Simulation summary

compound	symmetry	system	functional	remark	result	experiment
Ga4Co4La3	I-43m	-	r2SCAN + spin-orbit coupling	-	orbital moment μL of Co with magnetisation parallel to [101] 0.075 μB; orbital moment μL of Co with magnetisation parallel to [1 0 −1] 0.074 μB	-
MgTiAuZn	F-43m	-	HSE06	without LO-TO splitting	highest phonon wavenumber at q = 0 (without LO–TO splitting) 269 1/cm	-
AlZnNi6	P4/mmm	-	r²SCAN	-	bulk elastic modulus 198 GPa	-
Cu2InGaTe4	I-4	-	PBEsol	-	lowest Γ-point phonon frequency excluding acoustic modes (imaginary reported as negative) 51.15 1/cm	-
Tl3TiOF5	P1	-	HSE06	-	computed energy band gap 4.78 eV	-
In2AuCuSe4	I-42m	hole-type charge carriers	r2SCAN + spin-orbit coupling	The undoped crystal's own electrons and holes change the coefficient by 10 μV/K or more up to 10¹⁹ per cm³ at 300 K, up to 10²⁰ at 600 K and up to 10²⁰ at 900 K, and the second set's often at heavier doping and lower temperature too. Those values, of which some even have their sign reversed, hang on the gap, and on giving electrons and holes the same relaxation time. r2SCAN usually makes a gap too narrow. HSE06 gives these bands a gap of 0.22 eV	900 K Seebeck coefficient when doped to 1e+18 carriers per cubic centimeter -24 uV/K; 900 K Seebeck coefficient when doped to 1e+19 carriers per cubic centimeter -2 uV/K; 900 K Seebeck coefficient when doped to 1e+20 carriers per cubic centimeter 161 uV/K; 900 K Seebeck coefficient when doped to 1e+21 carriers per cubic centimeter 142 uV/K	-
iron monoaluminide	Pm-3m	+2% uniaxial strain along [110]	MS0	doubtful: the cells may be in different spin or electronic states, so their differences needn't come from the stated change	cell volume per atom 11.7 Å^3/atom	unstrained FeAl (Pm-3m): volume 12.32 Å³/atom (diffraction)
In3AgZr5	P6_3/mcm	-	r²SCAN	-	shortest Zr–In bond length 2.95 Å; Ag–Ag nearest-neighbor distance 2.97 Å; Zr–Zr nearest-neighbor distance 2.97 Å	-